{"compound": "Ag2 Pd5 U1", "space_group": "I4/mmm", "method": "r2SCAN", "V/N [Å3/atom]": 16.8}
{"compound": "Ba1 Pt1 Te1", "space_group": "P-6m2", "method": "PBEsol", "V/N [Å3/atom]": 28.1}
{"compound": "Co5 Ni4", "space_group": "I4/mmm", "method": "r2SCAN", "V/N [Å3/atom]": 10.6}
{"compound": "In1 P1 Pd5", "space_group": "P4/mmm", "method": "r2SCAN", "V/N [Å3/atom]": 15.5}
{"compound": "As4 Be2 Si1 Sn1", "space_group": "I-4", "system": "under biaxial strain of -1.6% in the (110) plane", "method": "PBEsol", "V/N [Å3/atom]": 19.8}
{"compound": "Ga2 Zr1", "space_group": "Cmcm", "method": "PBEsol", "V/N [Å3/atom]": 17.9, "measured": "Ga2 Zr1 (Cmmm): volume = 17.69 Å³/atom (diffraction)"}
{"compound": "Ir2 P2 Sr1", "space_group": "P3221", "method": "r2SCAN", "V/N [Å3/atom]": 18.6}
{"compound": "FeB-type TiSi", "space_group": "Pnma", "method": "r2SCAN", "V/N [Å3/atom]": 14.7}
{"compound": "BeCu2SiSe2S2", "space_group": "Pm", "system": "2 + 2 superlattice", "method": "PET-MAD-S 1.6 (machine-learned potential)", "V/N [Å3/atom]": 18.1}
{"compound": "Cd1 Sc1 Se2", "space_group": "R-3m", "method": "PET-OMat-S (machine-learned potential)", "V/N [Å3/atom]": 23.5}
{"compound": "Cu3Pd12SnS7", "space_group": "R3m", "method": "r²SCANh", "V/N [Å3/atom]": 15.7}
{"compound": "Sc2 Se2 Te1", "space_group": "Immm", "method": "HSE06+D3", "V/N [Å3/atom]": 25.2}